Computed values

Formula & Symmetry & Case & Theory & Result \\
\hline
Ca$_3$Al$_2$O$_6$ & I4/mmm, #139 & site: Ca1 & an estimate of Ce³⁺'s light (PBEsol ΔSCF and a learned potential's force constants) & estimated ΔE$_{Stokes}$(Ce³⁺) 0.22 eV \\
GdO(OH) & P2$_1$/m, #11 & - & an estimate of Ce³⁺'s light (PBEsol ΔSCF and a learned potential's force constants) & estimated ΔE$_{Stokes}$(Ce³⁺) 0.24 eV; estimated spectral width of each of the two luminescence bands of trivalent cerium at room temperature 216 meV \\
Y2Be2SiO7 & P21 & site: Y1 & an estimate of Ce³⁺'s light (PBEsol ΔSCF and a learned potential's force constants) & estimated ΔE$_{Stokes}$(Ce³⁺) 0.24 eV; estimated spectral width of each of the two luminescence bands of trivalent cerium at room temperature 211 meV \\
Li$_2$Ba$_2$Mg$_2$Al$_2$GeSiN$_8$ & P$\bar{4}$, #81 & - & an estimate of Ce³⁺'s light (PBEsol ΔSCF and a learned potential's force constants) & estimated ΔE$_{Stokes}$(Ce³⁺) 0.16 eV; estimated spectral width of each of the two luminescence bands of trivalent cerium at room temperature 172 meV \\
BaSiN2 & Cmce & - & an estimate of Ce³⁺'s light (PBEsol ΔSCF and a learned potential's force constants) & estimated ΔE$_{Stokes}$(Ce³⁺) 0.35 eV; estimated spectral width of each of the two luminescence bands of trivalent cerium at room temperature 242 meV \\
RbGdSi(CN$_2$)$_4$ & I$\bar{4}$, #82 & - & an estimate of Ce³⁺'s light (PBEsol ΔSCF and a learned potential's force constants) & estimated ΔE$_{Stokes}$(Ce³⁺) 0.32 eV; estimated spectral width of each of the two luminescence bands of trivalent cerium at room temperature 234 meV \\
YAl$_2$BO$_6$ & P2$_1$/c, #14 & - & an estimate of Ce³⁺'s light (PBEsol ΔSCF and a learned potential's force constants) & estimated ΔE$_{Stokes}$(Ce³⁺) 0.74 eV; estimated spectral width of each of the two luminescence bands of trivalent cerium at room temperature 341 meV \\
Sr$_3$Ga$_3$Ge$_2$SbO$_{14}$ & P321, #150 & - & an estimate of Ce³⁺'s light (PBEsol ΔSCF and a learned potential's force constants) & estimated ΔE$_{Stokes}$(Ce³⁺) 0.52 eV; estimated spectral width of each of the two luminescence bands of trivalent cerium at room temperature 300 meV \\